Computed values

| Crystal | Symmetry | System | Method | Remark | Result | experimental value |
|---|---|---|---|---|---|---|
| ZrCuIn5 | P4/mmm | - | PET-MAD-S 1.6 (machine-learned potential) | - | lowest optical phonon at the zone centre (negative if imaginary) 63.80 cm⁻¹ | - |
| MgSnN2 | Cm | cell parameters taken from MgGeN2 | DFT (r2SCAN) | - | lowest optical phonon at the zone centre (negative if imaginary) 78.91 cm⁻¹; mean electronic relative permittivity 5.291; long-wavelength refractive index (mean over directions) 2.300 | - |
| Cs2Sr2NpS6 | C2/m | - | r2SCAN+rVV10 | - | electrons per atom (filled shells, Cs 5p) 6.0; band centre from the valence band top (filled shells, Cs 5p) -7.72 eV; electrons per atom (filled shells, Np 6d) 2.8; electrons per atom (filled shells, Np 5f) 3.9; band centre from the valence band top (filled shells, Np 5f) -0.90 eV; electrons per atom (filled shells, S 3p) 4.9 | - |
| La3AlCrSe7 | P1 | - | hybrid DFT (HSE06) | - | theoretical band gap 1.76 eV | - |
| B33 HfNi | Cmcm | - | DFT (r2SCAN) | - | formation energy -0.50 eV per atom | formation enthalpy = -96.6 kJ/mol (298 K, direct synthesis calorimetry) |
| Na4GaCl5 | C2/m | - | WC | doubtful: it includes the strain energy of another functional's geometry | formation energy -1.61 eV per atom | - |
| Na3HoSi2O7 | P6_3/m | - | DFT (r2SCAN) | - | electron mass (in the ab plane) 0.53 m_e; electron mass (along c) 0.51 m_e | - |
| La5Au2Bi | I4/mcm | - | DFT (r2SCAN) | - | shear modulus 16.1 GPa; Young's modulus 43.5 GPa; Poisson ratio 0.35; density 8.52 g/cm³; hydrostatic bulk modulus 49.6 GPa; universal anisotropy index 0.61 | - |
| CsZr2(PO4)3 | R-3c | - | DFT (r2SCAN) | - | mean longitudinal polar phonon 72 meV | - |
| lead fluoride (110) (Fm-3m) on an InGaO3(11-20) (P6_3/mmc) substrate | - | - | r2SCAN+rVV10 | - | work of separation 1.01 J/m²; shortest distance across 1.93 Å; interface dipole -0.265 eV | - |
| Ta4Pt5Zn | P4/mmm | - | DFT (r2SCAN) | - | reflectance (450 nm) 55 %; reflectance (550 nm) 60 %; reflectance (633 nm) 62 %; reflectance (650 nm) 62 % | - |
| SrLa2Ru | P-3m1 | - | DFT (r2SCAN) | - | volume 38.0 Å³ per atom | - |
| CoSb3 | Im-3 | 300 K | DFT (r2SCAN) | - | isotopically pure lattice thermal conductivity 13 W/(m K); isochoric heat capacity 1.69 MJ/(m³ K); heat capacity weighted anharmonic linewidth percent of frequency 0.35; cubic forces at classical thermal displacements percent of harmonic 14 | - |
| Na2Sc2NpS6 | C2/m | - | DFT (r2SCAN) | - | quadrupole coupling size (Sc) 3.22 MHz; highest NQR line (Sc) 0.677 MHz | - |
| Hf5FeCo4 | P4/mmm | - | DFT (r2SCAN) | - | field gradient Vzz (Fe) 0.78 ×10²¹ V/m²; field gradient's asymmetry (Fe) 0.00 | - |
| Ba2MgAg3Zn4 | P-4m2 | - | DFT (r2SCAN) | - | absorption of a small sphere in water (400 to 700 nm) 25 μm²/μm³; absorption of a small sphere in water (700 to 1350 nm) 3.5 μm²/μm³ | - |